Calculated properties

| compound | symmetry | expt. | method | cell volume per atom [Å^3/atom] |
|---|---|---|---|---|
| triclinic sodium uranium chloride (Na3UCl7) | #1 | - | r2SCAN+U | 26.9 |
| tetragonal intermetallic CoBe4 | #87 | - | DFT-r2SCAN | 8.1 |
| NaTlNpCl6 | P-31c | - | r2SCAN+U | 32.7 |
| Tl2S | P63/mmc | Tl2S (R3): volume = 28.71 Å³/atom (diffraction) | r2SCAN+rVV10 | 30.5 |
| trigonal intermetallic ScMg2Rh3 | #164 | - | DFT-r2SCAN | 15.3 |
| alpha-Ti | P63/mmc | volume = 17.66 Å³/atom (diffraction) | EAM (force field) | 17.9 |
| LiIr3 | Imm2 | volume = 13.57 Å³/atom (diffraction) | DFT-r2SCAN | 13.6 |
| monoclinic calcium manganese germanide (CaMnGe2) | #11 | - | DFT-r2SCAN | 20.3 |